Simulation summary

InAgLa₂ (space group Fm3̄m) by r²SCAN -> number of electrons in occupied 5d states per La atom 2.1, centroid of the occupied La 5d PDOS (EF = 0) -1.70 eV, number of electrons in occupied 4f states per La atom 0.1, centroid of the occupied La 4f PDOS (EF = 0) -1.09 eV, number of electrons in occupied 4d states per Ag atom 9.8, centroid of the occupied Ag 4d PDOS (EF = 0) -4.78 eV
2H-WSe₂ (space group P6₃/mmc), +3.6% shear strain between [11-20] and [1-100] by rVV10 (remark: without LO-TO splitting) -> highest Γ-point phonon frequency 289 cm^-1; vs lab value: unstrained WSe2 (P63/mmc): highest zone-centre phonon = 310 cm⁻¹ (resonant Raman scattering)
(001)-oriented PtCaP surface (space group Pmc2₁), half a layer of Ca termination above Pt by r²SCAN -> vacuum work function 3.58 eV
ordered YAu₂Ga₀.₅Al₁.₅ (space group P4̄m2) by r²SCAN (remark: metallic, and in good metals electrons carry most of the heat) -> K/μ 3.00, longitudinal sound velocity vL 4.13 km/s, transverse wave speed cT 1.98 km/s, average sound velocity 2.23 km/s, Debye temperature 247 K, glass limit of κ_lat 0.62 W/(m·K)
CsK2Mg3H9 (space group R-3m) by HSE -> theoretical Eg^dir 4.19 eV, theoretical electronic band gap Eg with SOC included 3.68 eV
Ba3Sn2O7 (space group Cmmm), (010) surface, ending in O over Ba by r2SCAN+rVV10 -> specific surface energy 0.24 J m-2
KLi3Ni4F12 (space group Im-3) by r2SCAN+U -> largest local spin moment inside an integration sphere 1.75 μB, E(best non-AM order) − E(best AM order) -9.9 meV per magnetic atom
ordered HgS₀.₅Se₀.₅ (space group P3m1) by SCAN+rVV10 -> relative energy vs. the I4̄2d polymorph 9.21 meV/atom